According to r2SCAN+rVV10, LaCl3 (space group No. 194) has an energy of formation of -2.64 eV per atom. In the lab, LaCl3 (P63/m) shows a formation enthalpy of -1072.2 kJ/mol (298 K).
According to PET-OMAD-S (machine-learned potential), SnPb3Te4 (space group No. 221) has an energy of formation of -0.35 eV per atom.
At the r2SCAN+U level, CsCo2O4 (space group I-4) shows an energy of formation of -1.17 eV per atom.
According to r²SCAN, BaAl2S4 (space group No. 70) has an energy of formation of -1.74 eV per atom.
According to r2SCAN+rVV10, Tl2MgSnTe4 (space group I-42m) has an energy of formation of -0.51 eV per atom.
According to GGA-PBE, CrSBr (space group No. 109) has an energy of formation of -0.72 eV per atom.
According to r2SCAN+U, Li13Cr5O18 (space group No. 15) has an energy of formation of -2.15 eV per atom.
At the r²SCAN level, La3Sn2Si (space group No. 63) shows an energy of formation of -0.85 eV per atom.
At the r²SCAN level, LaPO4 (space group No. 88) shows an energy of formation of -3.24 eV per atom. In experiments on LaPO4 (P21/c), the formation enthalpy is -1994 kJ/mol (powder, 298 K, oxide melt solution calorimetry).
According to r²SCAN, Ba2ZrPoO6 (space group No. 225) has an energy of formation of -2.75 eV per atom.
According to r2SCAN+U, Ra2MnSiO6 (space group No. 4) has an energy of formation of -2.85 eV per atom.
At the r²SCAN level, GdCu2 (space group No. 74) shows an energy of formation of -0.20 eV per atom.
According to r2SCAN+rVV10, ZnAl2S4 (space group No. 166) has an energy of formation of -1.10 eV per atom.
According to r2SCAN+rVV10, AgCuI2 (space group No. 122) has an energy of formation of -0.20 eV per atom.
According to GGA-PBE, SrMoS4 (space group I41/a) (remark: doubtful: it includes the strain energy of another functional's geometry) has an energy of formation of -1.07 eV per atom.
At the GGA-PBE level, spinel CdIn2S4 shows an energy of formation of -0.61 eV per atom.
At the r2SCAN+rVV10 level, NaAlSi2C3 (space group No. 194) shows an energy of formation of -0.08 eV per atom.
At the r²SCAN level, TiOF2 (space group No. 6) shows an energy of formation of -3.53 eV per atom.
At the r2SCAN+rVV10 level, Li2MgI4 (space group No. 121) shows an energy of formation of -1.27 eV per atom.
According to r²SCAN, Ta3Ga (space group No. 223) (ISPIN = 1) has an energy of formation of -0.13 eV per atom.
According to r²SCAN, Ni13In9 (space group No. 12) has an energy of formation of -0.13 eV per atom.
According to GGA-PBEsol, OsIr3PtBe3 (space group P4mm) has an energy of formation of -0.48 eV per atom.
According to HSE, KCu2TaSe4 (space group No. 40) has an energy of formation of -0.88 eV per atom.
According to r²SCAN, RhO(OH) (space group No. 160) has an energy of formation of -0.97 eV per atom.